DFT results

When rock-salt lead selenide is calculated with DFT-PBEsol, the cell volume per atom is 28.4 Å3/atom. When PbSe (Fm-3m) is measured, the volume is 28.67 Å³/atom (298 K, diffraction).
We ran r2SCAN+rVV10 on TaLaN$_{2}$S [P3m1] and found that its cell volume per atom is 16.1 Å3/atom.
We ran DFT-HSE06 on rock-salt strontium telluride [Fm$\bar{3}$m] and found that its cell volume per atom is 37.6 Å3/atom.
We ran r2SCAN+rVV10 on Cu$_{3}$RbBr$_{2}$Cl$_{2}$ [C2] and found that its cell volume per atom is 25.5 Å3/atom.
When K2GeF6 [P-3m1] is calculated with DFT-r2SCAN, the cell volume per atom is 14.0 Å3/atom. Experiment gives it a volume of 14.13 Å³/atom (diffraction).
When AlB2-type niobium diboride [P6/mmm] (at p = 6 GPa) is calculated with DFT-PBEsol, the cell volume per atom is 8.9 Å3/atom.
When Ti5B4S3 [P-6m2] is calculated with DFT-PBE, the cell volume per atom is 11.5 Å3/atom.
When AuAgF$_{8}$ [P$\bar{1}$] is calculated with DFT-PBE, the cell volume per atom is 16.1 Å3/atom.
When Zn$_{4}$NaSb$_{3}$ [P6$_{3}$/mmc] is calculated with DFT-r2SCAN, the cell volume per atom is 24.9 Å3/atom. Experimentally, it has a volume of 24.94 Å³/atom (295 K, diffraction).
We ran r2SCAN+rVV10 on ZrIrSb [F-43m] and found that its cell volume per atom is 20.9 Å3/atom.
When thallium chromate [C2/m] (spin polarization neglected) is calculated with DFT-PBE, the cell volume per atom is 19.8 Å3/atom. Experiment gives Tl2CrO4 (Pnma) a volume of 17.92 Å³/atom (diffraction).
We ran PET-MAD-S 1.6+D3(BJ) (machine-learned potential) on gamma-potassium nitrate (at p = 16 GPa) and found that its cell volume per atom is 10.5 Å3/atom. As measured, KNO3 (R3m) at ambient pressure has a volume of 15.04 Å³/atom (123 K, diffraction).